{"formula": "RuTi", "sg": "Pm-3m, #221", "case": "at the lattice parameters of ZrRu", "xc": "r2SCAN", "remark": "doubtful", "mean carrier speed at the Fermi energy [10⁵ m/s]": 5.232}
{"formula": "omega-phase titanium", "case": "at 3 gigapascals", "xc": "PBEsol", "mean carrier speed at the Fermi energy [10⁵ m/s]": 2.430, "Hill-averaged shear modulus G_H [GPa]": 66.26, "Young's modulus (Voigt–Reuss–Hill average) [GPa]": 169.9, "C11 [GPa]": 218.7, "C12 [GPa]": 96.21, "C13 [GPa]": 66.00, "experiment": "Ti (P6/mmm) at ambient pressure: shear modulus = 60 GPa (polycrystal, resonant ultrasound), Young's modulus = 152 GPa (polycrystal, resonant ultrasound), C11 = 178.9 GPa (300 K, measured polycrystal stiffness), C12 = 90.2 GPa (300 K, measured polycrystal stiffness), C13 = 60.8 GPa (300 K, measured polycrystal stiffness)"}